crystal, space group, functional, remark, formation energy [eV/atom], measured
CdIn2SiAs3P, "Cm, No. 8", DFT-HSE06, -, -0.28, -
K2FeRuS6, "R3m, No. 160", DFT-r2SCAN, -, -0.60, -
AgGaAl2, C2/c, DFT-r2SCAN, -, 0.05, -
BaPdBi2, "Cmcm, No. 63", r²SCAN+rVV10, -, -0.76, -
In2GaAlAsSb3, "Cm, No. 8", PBEsol+D3(BJ), doubtful: it includes the strain energy of another functional's geometry, -0.05, -
K2NaSc3Se6, "Cm, No. 8", r²SCAN+D3(BJ), doubtful: it includes the strain energy of another functional's geometry, -1.87, -
HfNiGe, "P-6m2, No. 187", RPA@PBEsol, doubtful: it includes the strain energy of another functional's geometry, -0.64, -
LiTiO2, "I4_1/amd, No. 141", r²SCAN+rVV10, -, -2.92, -
Ra3Cr2H12, "P-3m1, No. 164", DFT-r2SCAN, -, -0.39, -
ScWN3, "Pm, No. 6", rev-vdW-DF2, -, -1.22, -
Hf3Sn, I4/mmm, r²SCAN+rVV10, -, -0.30, -
Ca4RuO6, "R-3c, No. 167", DFT-r2SCAN, -, -2.68, -
Hf4GaN2, "Cmcm, No. 63", DFT-r2SCAN, -, -1.30, -
SrAgBi, "P-6m2, No. 187", DFT-r2SCAN, -, -0.66, -
Cs2VBr5, "I4mm, No. 107", r²SCAN+U+rVV10, -, -1.55, -
HfFeIrIn, "F-43m, No. 216", PET-OMat-S (machine-learned potential), -, -0.38, -
Y3Rh8In, "R3m, No. 160", DFT-r2SCAN, -, -0.65, -
Rb3Cu2O5, "Cmcm, No. 63", r²SCAN+U, -, -1.00, -
Cs3KRe2N6, "C2/m, No. 12", DFT-r2SCAN, -, -0.48, -
In5Ga4Bi2, C2/m, DFT-r2SCAN, -, 0.07, -
Ba2Au3Ga4Ge, "P-4m2, No. 115", DFT-r2SCAN, -, -0.59, -
Cd3SnSeTe3, "R3m, No. 160", optB88-vdW, doubtful: it includes the strain energy of another functional's geometry, -0.35, -
Ca2AgAu2, "Immm, No. 71", DFT-r2SCAN, -, -0.67, -
Ba2IrN, "P4/mmm, No. 123", r²SCAN+rVV10, -, -0.61, -
Ag2MgSn2Cl8, "C2, No. 5", r²SCAN+rVV10, -, -1.26, -
Hf5Zn, "P4/mmm, No. 123", DFT (LDA), doubtful: it includes the strain energy of another functional's geometry, -0.05, -
MoTe2, "C2/m, No. 12", DFT (LDA), -, -0.20, "MoTe2 (P21/m): formation enthalpy -84 kJ/mol (powder, 298.15 K, quoted from O'Hare and Hope)"
MgHfPb2O6, "F-43m, No. 216", AM05, -, -1.61, -
Ba5Ta4O15, "P-3m1, No. 164", PBE0, -, -3.15, -
CaZnF4, I41/a, r²SCAN+rVV10, -, -3.44, -
Fe4Ir, "I4/m, No. 87", DFT-r2SCAN, -, -0.13, -
CuAg4Ga2, "Cmmm, No. 65", DFT-r2SCAN, -, 0.05, -